Os (P63/mmc): theory against experiment

C33. Calculations give 912 GPa with revTPSS, 919 GPa with LDA, 825.4 GPa with PBE, 777 GPa with rVV10, 896 GPa with revPBE+D3, 823 GPa with B3LYP, 851 GPa with vdW-DF3-opt2, 891.8 GPa with PBEsol, 889 GPa with r²SCAN, 954 GPa with PBE0, 934 GPa with r2SCANh, 954 GPa with HSE06, 911 GPa with r2SCAN+D3 and 798 GPa with RPBE. Measurements give 819.9 GPa (single crystal, 300 K).

Poisson's ratio. Calculations give 0.239 with PBEsol, 0.229 with RPBE, 0.227 with HSE06, 0.231 with r2SCAN+D3, 0.233 with PBE, 0.243 with PET-OMAD-S (machine-learned potential), 0.228 with HSEsol, 0.233 with rev-vdW-DF2, 0.227 with BEEF-vdW, 0.236 with LDA, 0.233 with MS2, 0.233 with r²SCAN, 0.224 with PBE0 and 0.226 with revPBE+D3. Experiment gives 0.25 (hexagonal, 293 K), 0.253 (A3 (hcp)), 0.24 (293 K) and 0.227 (single crystal, Hill average of measured single-crystal constants).

Heat capacity at 300 K. Calculations give 24.22 J/(K mol Os) with PBEsol, 23.66 J/(K mol Os) with PET-OMAD-S (machine-learned potential), 24.37 J/(K mol Os) with PBE and 24.25 J/(K mol Os) with r²SCAN. Experiment gives 24.7 J/(mol K) (heat capacity, hexagonal, 298 K).